Calculations on Ba2Cd3Sb4 [C222, #21] with DFT-r2SCAN yield a ρ_calc of 6.24 g/cm³, an energy above the convex hull of competing phases of 115 meV per atom, a crystal binding energy relative to isolated atoms of 2.56 eV/atom and a DOS at the Fermi level of 0.49 per eV per atom.
With PBE+D3(BJ), we obtain for neutral Va_W in 2H-Se2W ((0001)-oriented, in-plane biaxial strain of +2.4%, supercell size 24 atoms) (remark: doubtful: the moment doesn't fit the electron count, so bands are partly filled on this k-mesh) a net spin magnetization integrated over the cell of 1.495 μ_B and a maximum atom-resolved spin moment of 0.233 μ_B.
In the lab, GaN (P63mc) at ambient pressure shows a volume of 11.52 Å³/atom (diffraction). With SevenNet-0 (machine-learned potential), we obtain for α-GaN (at 7.5 gigapascals) an atomic volume of 11 A^3/atom.
Calculations on GeMg2O6Si [R3, #146] with DFT-PBEsol yield a ρ_calc of 4.381 g/cm³, a ⟨d_NN⟩ of 1.853 angstrom, a lattice parameter a of 4.860 angstrom, a lattice constant c of 13.64 angstrom, a mean Ge–neighbor distance (6 nearest neighbors) of 1.908 angstrom and a mean Si–neighbor distance (6 nearest neighbors) of 1.811 angstrom.